Simulation summary

Ba$_{11}$InSb$_{2}$As$_{7}$ (Iba2) by DFT-HSE06 -> theoretical band gap 1.47 eV
tetragonal SnO, interstitial Mo diffusion, doubly positive, unpaired electrons: 2 by DFT-HSE06 (remark: The search reached its limit of time before it had tried every likely hop, so a lower path is likelier than usual) -> migration barrier (within the (0 0 1) plane) 1.55 eV
ZrPtNi$_{4}$ (F$\bar{4}$3m), at 2.5 GPa by DFT (LDA) -> density of states within about 0.2 eV of the Fermi level 1.010 states/eV per atom
zinc-blende ZnS by DFT-PBEsol (remark: doubtful) -> mean lattice thermal conductivity at 300 K 40.77 W/(m K), mean lattice thermal conductivity at 300 K with a single isotope of each element 47.62 W/(m K) [measured: thermal conductivity 26.5 W/(m K) (zincblende, 273 K)]
Cu$_{5}$Au$_{6}$Si (Immm) by DFT-r2SCAN -> resistivity times mean free path along worst axis 12.4 ×10⁻¹⁶ Ω m²
TlBa$_{2}$CuHgO$_{5}$ (I4mm) by r2SCAN+U -> states at the Fermi level per eV per atom of its element (Tl 6s) 0.23, states at the Fermi level per eV per atom of its element (Tl 6p) 0.16, states at the Fermi level per eV per atom of its element (Ba 5d) 0.009, states at the Fermi level per eV per atom of its element (Cu 3d) 0.22, states at the Fermi level per eV per atom of its element (Hg 5d) 0.019, states at the Fermi level per eV per atom of its element (O 2p) 0.18
NaU$_{2}$N$_{3}$ (P6$_{3}$/mmc) by DFT-r2SCAN -> net magnetic moment 0.00 μB per atom
Remeika phase La$_{3}$Rh$_{4}$Sn$_{13}$ by DFT-r2SCAN -> mean Bader charge (La) 1.46 e, mean Bader charge (Rh) -1.01 e, mean Bader charge (Sn) -0.03 e
Mo$_{3}$Fe$_{2}$N (P4$_{1}$32) by DFT-r2SCAN -> plasma frequency 1.64 eV, rms Fermi velocity 1.38 ×10⁵ m/s, resistivity times mean free path 29.2 ×10⁻¹⁶ Ω m², spin polarisation of current -2 %
TaSi$_{2}$(0001) [P6$_{4}$22]/Ni$_{3}$Ge(111) [Pm$\bar{3}$m] stack by r2SCAN+rVV10 -> work of separation 4.85 J/m², shortest distance across 2.29 Å, contact potential -0.71 eV
Ba3Th2UN6 (C2/m) by DFT-r2SCAN -> formation energy -1.41 eV per atom
Sc$_{3}$RhGa$_{3}$Si$_{2}$ (P$\bar{6}$2m) by DFT-r2SCAN -> mean Bader basin volume (Sc) 11.3 Å³, mean Bader basin volume (Rh) 21.3 Å³, mean Bader basin volume (Ga) 16.3 Å³, mean Bader basin volume (Si) 23.4 Å³
InBPSb (Pmmm) by DFT-PBEsol -> volume 19.1 Å³ per atom
chalcostibite CuSbS$_{2}$ (Pnma), +1% uniaxial strain along [001] by PET-OMat-S (machine-learned potential) -> volume 21.3 Å³ per atom [measured: unstrained CuSbS2 (Pnma): volume 20.69 Å³/atom (diffraction)]
Ba$_{2}$Bi$_{3}$ (P4/mbm) by r2SCAN+rVV10 -> reflectance (450 nm) 43 %, reflectance (550 nm) 42 %, reflectance (633 nm) 51 %, reflectance (650 nm) 52 %
amorphous TiO2, Ti vacancy by DFT-HSE06 (remark: this method failed its lab check; a learned potential made the glass) -> standard deviation over sites of the transition level above valence band (-2/-3) 0.33 eV, standard deviation over sites of the transition level above valence band (-3/-4) 0.33 eV, standard deviation over sites of the transition level above valence band (-2/-4) 0.24 eV